orthorhombic Ta₆W₅Cr (No. 71); DFT-r2SCAN; DOS(E_F) (with SOC): 0.59 per eV per atom; cohesive energy including spin-orbit coupling: 7.27 eV/atom
zinc-blende CdTe, uniaxial [110] strain of +4.5%; PET-OMat-S (machine-learned potential); cell volume per atom: 37 Å³ per atom [measured: unstrained CdTe (F-43m): volume = 34.01 Å³/atom (diffraction)]
spinel-structured ZnGa₂O₄(001) with an Os(0001) overlayer; r2SCAN+rVV10 (remark: this method failed a lab check: a work of adhesion's change between two substrates); work of interfacial separation per unit area: 1.37 J m-2; W_ad (capped at 2γ_metal): 1.37 J m-2; contact angle: 129 deg
Ga5RuO4 (C2/m); DFT-r2SCAN; ΔE_f: -1.5 eV/atom
trigonal Y₂Sc₄S₉ (No. 165); DFT-r2SCAN; frequency of the most intense IR-active phonon: 258 cm-1; intensity of the strongest infrared line: 4598 km/mol; ΣI_IR: 12333 km/mol; highest polar LO phonon frequency: 392 cm-1
Cu3SbS4 (Pmn21), Ru substituting for Sb, 1 in 4; r2SCAN+SOC; electronic density of states near the Fermi level (within about 0.4 eV): 0.287 states/eV per atom
orthorhombic Ba₄InReO₈ (No. 65); DFT-HSE06; theoretical electronic band gap: 1.4 eV
monoclinic Sc₈PtZn₂ (No. 12); DFT-r2SCAN; ΔE_f: -0.4 eV/atom
sillenite-type Bi₁₂GeO₂₀, vacant bismuth site; r2SCAN with HSE06 band edges (remark: further charges may be stable); ZPL energy for electron capture by the +1 charge state: 2.43 eV; reorganization energy for electron capture by the q = +1 defect: 1.39 eV; mean energy of the phonons coupled to electron capture by a center of charge +1: 83 meV; classical ΔE_b for nonradiative electron capture at charge +1: 0.19 eV; emission peak energy for radiative electron capture in charge state +1: 1.04 eV; full width at half maximum of the emission band at 300 K for electron capture at charge +1: 0.83 eV
SrMn4P2 (Cmmm); DFT-r2SCAN; Sr-4d N(E_F) per eV per Sr atom: 0.11; Mn-3d N(E_F) per eV per Mn atom: 0.50; P-3p N(E_F) per eV per P atom: 0.11
SnGe5 (Imm2); DFT-r2SCAN; lowest zone-centre optic mode frequency (negative when imaginary): 66.74 cm-1
hexagonal BaRu₂Al₉ (No. 191); DFT-r2SCAN; unscreened Drude plasma frequency ħω_p: 3.73 eV; smallest principal Drude plasma energy ħω_p: 3.21 eV; lowest plasmon frequency: 13.70 eV; solar absorptivity of the opaque material: 48 %; luminous transmittance T_lum for a 10 nm thin film: 21 %; width of the energy range where the principal components of Re ε differ in sign: 0.00 eV
rhombohedral ordered MgSi₀.₅Ge₀.₅Se₃ (No. 146); rMS-RPBEl; m_h* (harmonic average over directions): 0.511 mₑ; ΔE_mix vs. R-3 MgGeSe₃ and R-3 MgSiSe₃: 0.979 meV/atom
hexagonal Ti₅Sn₃O (No. 193); DFT-r2SCAN; mean imaginary part of the interband dielectric function from 800 to 2500 nm: 29
tetragonal K₄Cd₄As₂BiSb (No. 107), (110) biaxial strain, ε_∥ = -3.6%, ε_⊥ = 0; DFT-HSE06; average nearest-neighbor distance: 3.026 Å; minimum distance from K to its nearest neighbors: 3.395 Å; maximum distance from K to its first-shell neighbors: 3.768 Å
Mg2Pd5InSi2 (P4/mbm); DFT-r2SCAN; Pd-4d N(E_F) per eV per Pd atom: 0.20; In-5s N(E_F) per eV per In atom: 0.054; In-5p N(E_F) per eV per In atom: 0.30; Si-3p N(E_F) per eV per Si atom: 0.47